PBEsol with the coupling to phonons run on La3Th in Pm-3m finished: γ = 60.91 mJ/(mol K²)
hybrid DFT (HSE06) run on tetragonal GaCuSi₂As₄ in P4̄2c, #112 finished: calculated lowest direct bandgap = 1.00 eV, volumetric mass density = 4.80 g/cm³, energy relative to the most stable decomposition products = 12 meV/atom
r2SCAN+D4 run on orthorhombic HgC₂H₆ in Pnnm, #58 finished: lattice energy (E_latt) = 46.3 kJ/mol
rev-vdW-DF2 run on ArTl2BaO2 in R-3m finished: volumetric mass density = 6.37 g/cm³, energy relative to the most stable decomposition products = 21 meV/atom
DFT (r2SCAN) run on rhombohedral RbLaO₂ (rubidium lanthanum oxide) in R3̄m, #166 finished: V/N = 19.8 Å3/atom [experiment: volume = 19.82 Å³/atom (diffraction)]
DFT (r2SCAN) run on trigonal Pb₅Zn₈S₈ (lead zinc sulfide) in P3m1, #156 finished: V/N = 23.0 Å3/atom
r2SCAN+rVV10 run on orthorhombic potassium germanium triiodide (KGeI₃) in Pna2₁, #33 (remark: without LO-TO splitting) finished: highest-frequency Γ mode without LO–TO splitting = 173 cm^-1
r2SCAN+rVV10 fit to orders, mean field run on Eu(PF6)Cl in R3m, transition: Curie finished: mean-field Curie temperature from energy mapping = 9 K